First-principles data

SevenNet-l3i5 (machine-learned potential) gives Hf₂ZrVN₄ (Pmmm) a V/N of 11.2 A^3/atom.
DFT-r2SCAN gives AgPt2S3 (P-3m1) a V/N of 18.7 A^3/atom.
r2SCAN+U gives LiFeV₂O₇ (Cc) a V/N of 13.0 A^3/atom.
PET-OMat-S (machine-learned potential) predicts that Zr₃RhAl₃Ge₂ (P6̄2m) has a V/N of 17.6 A^3/atom.
HSEsol predicts that MnNi₃Ga₂ (P3̄m1) ((0001) plane strained biaxially by +1.5%) (remark: doubtful) has a V/N of 12.2 A^3/atom.
vdW-DF gives Cs₂SnHgBr₆ (R3̄) ((0001) plane strained biaxially by +2.4%) a V/N of 39.0 A^3/atom.
DFT-r2SCAN predicts that Cs₃KLi₂(PO₄)₂ (P2₁/m) has a V/N of 17.6 A^3/atom.
r2SCAN+rVV10 predicts that SbSCl₉ (C2/m) has a V/N of 28.4 A^3/atom.
MACE-MPA-0+D3(BJ) (machine-learned potential) predicts that Zn₂HfO₄ (C2/m) has a V/N of 12.8 A^3/atom.
MS0 gives TiN (P6̄2m) a V/N of 10.6 A^3/atom. In the lab, TiN (Fm-3m) shows a volume of 9.49 Å³/atom (diffraction).
r2SCANh gives FeIn₂Th₄RuAs₂O₁₀ (P4̄m2) a V/N of 16.4 A^3/atom.
DFT-r2SCAN gives Y₂Fe₃Rh (P6₃/mmc) a V/N of 17.2 A^3/atom.
r2SCANh gives InAl₄BiSb₄ (P3m1) a V/N of 30.9 A^3/atom.
PBE0 gives Ba₂CuTeO₆ (C2/m) a V/N of 14.2 A^3/atom. Experiment gives Ba2CuTeO6 (I4/m) a volume of 13.50 Å³/atom (diffraction).
DFT-PBEsol predicts that PrH₃ (C2/m) has a V/N of 10.1 A^3/atom.
MACE-MPA-0 (machine-learned potential) predicts that Ti₃HfAl₈ (P3m1) has a V/N of 16.4 A^3/atom.